{"compound": "Co₂NiAl", "space_group": "P4/mmm, #123", "system": "at 12 GPa", "method": "BEEF-vdW", "lowest zone-center optical phonon frequency (negative if imaginary) [cm⁻¹]": 201.1}
{"compound": "RbPN2", "space_group": "Fd-3m", "method": "rVV10", "lowest zone-center optical phonon frequency (negative if imaginary) [cm⁻¹]": -136.8}
{"compound": "FeIr₂Rh", "space_group": "I-4m2, #119", "method": "HISS", "lowest zone-center optical phonon frequency (negative if imaginary) [cm⁻¹]": 139.2}
{"compound": "In₃P₂Sb", "space_group": "I-4m2, #119", "method": "r²SCAN", "lowest zone-center optical phonon frequency (negative if imaginary) [cm⁻¹]": 46.18, "mean phonon thermal conductivity κ_ph at a temperature of 300 K [W/m·K]": 15.71, "lattice contribution to the thermal conductivity normal to the c axis at room temperature [W/m·K]": 17.95, "average κ_L at room temperature (isotopically pure) [W/m·K]": 15.80}
{"compound": "BaAgInGa2", "space_group": "Imm2", "method": "GGA-PBEsol", "lowest zone-center optical phonon frequency (negative if imaginary) [cm⁻¹]": 64.23, "dimensionless electron–phonon coupling λ_el-ph": 0.471, "300 K electron mean free path [nm]": 7.725}
{"compound": "Nb₂AuC", "space_group": "R-3m, #166", "method": "GGA-PBEsol", "lowest zone-center optical phonon frequency (negative if imaginary) [cm⁻¹]": 77.66}
{"compound": "C₁₁H₇AuIN", "space_group": "P-1, #2", "system": "at 2 GPa", "method": "rVV10", "remark": "doubtful: the cell isn't fully relaxed", "lowest zone-center optical phonon frequency (negative if imaginary) [cm⁻¹]": 27.28}
{"compound": "TaVIr2", "space_group": "I-4m2", "method": "GGA-PBEsol", "lowest zone-center optical phonon frequency (negative if imaginary) [cm⁻¹]": 113.1}
{"compound": "CaBiAsO₆", "space_group": "P312, #149", "system": "+1% (11-20) biaxial strain", "method": "GGA-PBEsol", "lowest zone-center optical phonon frequency (negative if imaginary) [cm⁻¹]": 104.5, "average electronic part of the relative permittivity": 4.368, "directionally averaged long-wavelength refractive index": 2.090}
{"compound": "YScCu₂O₂Te₂", "space_group": "P4mm, #99", "system": "fixed YScCu₂O₂Se₂ cell", "method": "GGA-PBEsol", "lowest zone-center optical phonon frequency (negative if imaginary) [cm⁻¹]": 81.02, "average electronic part of the relative permittivity": 10.76, "directionally averaged long-wavelength refractive index": 3.280}
{"compound": "AgCu₂Ga", "space_group": "P4/mmm, #123", "system": "fixed RhCu₂Ga cell", "method": "HSE", "remark": "doubtful: differences from other cells or methods may come from unequal k-meshes, smearings or other settings", "lowest zone-center optical phonon frequency (negative if imaginary) [cm⁻¹]": 107.3}
{"compound": "Ga2BP3", "space_group": "P3m1", "system": "-2.25% biaxial strain in the (0001) plane", "method": "GGA-PBEsol", "lowest zone-center optical phonon frequency (negative if imaginary) [cm⁻¹]": 73.59, "mean phonon thermal conductivity κ_ph at a temperature of 300 K [W/m·K]": 39.81, "lattice contribution to the thermal conductivity normal to the c axis at room temperature [W/m·K]": 40.57, "c-axis phonon thermal conductivity κ_ph at room temperature [W/m·K]": 38.29, "average κ_L at room temperature (isotopically pure) [W/m·K]": 42.01}
{"compound": "Ta₂GeB", "space_group": "P6₃/mmc, #194", "method": "PET-OMat-S (machine-learned potential)", "lowest zone-center optical phonon frequency (negative if imaginary) [cm⁻¹]": 73.30}
{"compound": "SrPb2O2I2", "space_group": "C2/m", "system": "+1% biaxial strain in the (001) plane", "method": "rVV10", "lowest zone-center optical phonon frequency (negative if imaginary) [cm⁻¹]": 39.86}
{"compound": "Mg₂CuGaSe₄", "space_group": "I-42m, #121", "method": "r²SCAN", "lowest zone-center optical phonon frequency (negative if imaginary) [cm⁻¹]": 68.06, "mean phonon thermal conductivity κ_ph at a temperature of 300 K [W/m·K]": 6.154, "lattice contribution to the thermal conductivity normal to the c axis at room temperature [W/m·K]": 6.308, "c-axis phonon thermal conductivity κ_ph at room temperature [W/m·K]": 5.847, "average κ_L at room temperature (isotopically pure) [W/m·K]": 6.272}
{"compound": "Co₂NbSi₂", "space_group": "I4/mmm, #139", "system": "+1.6% (100) biaxial strain", "method": "SevenNet-l3i5 (machine-learned potential)", "lowest zone-center optical phonon frequency (negative if imaginary) [cm⁻¹]": 155.4}
{"compound": "Zr₃SiSe", "space_group": "Cmcm, #63", "system": "+2.4% (001) biaxial strain, out-of-plane dimension fixed", "method": "r²SCAN", "lowest zone-center optical phonon frequency (negative if imaginary) [cm⁻¹]": 72.42}
{"compound": "Mn2CoSn", "space_group": "F-43m", "method": "r²SCAN", "lowest zone-center optical phonon frequency (negative if imaginary) [cm⁻¹]": 142.2}
{"compound": "BaRh₂GaAs", "space_group": "I4mm, #107", "system": "+1% (100) biaxial strain", "method": "GGA-PBEsol", "lowest zone-center optical phonon frequency (negative if imaginary) [cm⁻¹]": 91.57}
{"compound": "monoclinic gallium sesquiselenide", "system": "+4.5% (010) biaxial strain", "method": "r²SCAN", "lowest zone-center optical phonon frequency (negative if imaginary) [cm⁻¹]": 53.60, "average electronic part of the relative permittivity": 6.839, "directionally averaged long-wavelength refractive index": 2.615, "measured": "unstrained Ga2Se3 (F-43m): refractive index = 2.7 (Wemple-DiDomenico fit to the index from reflectance below the gap); unstrained Ga2Se3 (phase not stated): electronic permittivity = 8.9"}
{"compound": "SrZn₂In", "space_group": "F-43m, #216", "method": "GGA-PBEsol", "lowest zone-center optical phonon frequency (negative if imaginary) [cm⁻¹]": 74.91}
{"compound": "AgCu2SbTe4", "space_group": "I-42m", "method": "r²SCAN", "lowest zone-center optical phonon frequency (negative if imaginary) [cm⁻¹]": 38.28}
{"compound": "LiMg2Hf3Ir6", "space_group": "Immm", "method": "PET-OMat-S (machine-learned potential)", "lowest zone-center optical phonon frequency (negative if imaginary) [cm⁻¹]": 75.36}